DFT results

- RuRhAgCu (F-43m): MACE-MPA-0 (machine-learned potential) lowest ω<sub>opt</sub>(Γ) (< 0 if imaginary) 104.8 cm^-1
- SrGa<sub>4</sub> (I4/mmm): MACE-MPA-0 (machine-learned potential) lowest ω<sub>opt</sub>(Γ) (< 0 if imaginary) 32.50 cm^-1
- B<sub>2</sub>NAs (P-4m2), pressure: 6 GPa: DFT-PBEsol lowest ω<sub>opt</sub>(Γ) (< 0 if imaginary) 302.6 cm^-1
- B<sub>2</sub>AsSb (P-4m2), (001)-plane biaxial strain: +1.2%: PET-MAD-S 1.6 (machine-learned potential) lowest ω<sub>opt</sub>(Γ) (< 0 if imaginary) 158.7 cm^-1
- NbW<sub>2</sub>CN<sub>2</sub> (P-6m2): PET-OMat-S (machine-learned potential) lowest ω<sub>opt</sub>(Γ) (< 0 if imaginary) 138.4 cm^-1
- hexagonal close-packed magnesium, (10-10)-plane biaxial strain: +4.5%: PET-OMAD-S (machine-learned potential) lowest ω<sub>opt</sub>(Γ) (< 0 if imaginary) 88.20 cm^-1
- gallium (Cmce), pressure: 5 GPa: DFT-PBE lowest ω<sub>opt</sub>(Γ) (< 0 if imaginary) 77.85 cm^-1
- delafossite CuRhO<sub>2</sub> (R-3m): DFT-PBE lowest ω<sub>opt</sub>(Γ) (< 0 if imaginary) 123.9 cm^-1
- rhombohedral lanthanum aluminate (R-3c): DFT-PBEsol lowest ω<sub>opt</sub>(Γ) (< 0 if imaginary) 30.10 cm^-1, direction-averaged lattice contribution to the thermal conductivity at 300 K 7.696 W/mK, κ<sub>ph</sub>(300 K) perpendicular to the c axis 7.015 W/mK, c-axis phonon thermal conductivity κ<sub>ph</sub> at T = 300 K 9.057 W/mK, mean phonon thermal conductivity κ<sub>ph</sub> at 300 K, excluding phonon-isotope scattering 7.703 W/mK [measured: thermal conductivity = 11.5 W/(m K) (295 K, dc heated bar), thermal conductivity = 0.32 W/(cm K) (single crystal, substrate at superconducting YBCO bolometer operating temperature)]
- LiPdGa<sub>2</sub> (Fm-3m), with the lattice vectors of LiPdAl<sub>2</sub>: DFT (LDA) lowest ω<sub>opt</sub>(Γ) (< 0 if imaginary) 156.0 cm^-1
- gamma-titanium aluminide: DFT-r2SCAN lowest ω<sub>opt</sub>(Γ) (< 0 if imaginary) 280.2 cm^-1
- W<sub>4</sub>Al<sub>2</sub>CN (P-3m1): DFT-PBEsol lowest ω<sub>opt</sub>(Γ) (< 0 if imaginary) 30.36 cm^-1
- Na2KVF6 (Fm-3m): SevenNet-0 (machine-learned potential) lowest ω<sub>opt</sub>(Γ) (< 0 if imaginary) -137.3 cm^-1
- hcp silver, pressure: 3 GPa: EAM (force field) lowest ω<sub>opt</sub>(Γ) (< 0 if imaginary) 82.57 cm^-1
- cubic cadmium fluoride: DFT (LDA) lowest ω<sub>opt</sub>(Γ) (< 0 if imaginary) 245.1 cm^-1
- D022 titanium trialuminide, pressure: 9 GPa: EAM (force field) (remark: doubtful: it relaxed to a cell whose proportions differ from the given one's by over 8%) lowest ω<sub>opt</sub>(Γ) (< 0 if imaginary) 246.8 cm^-1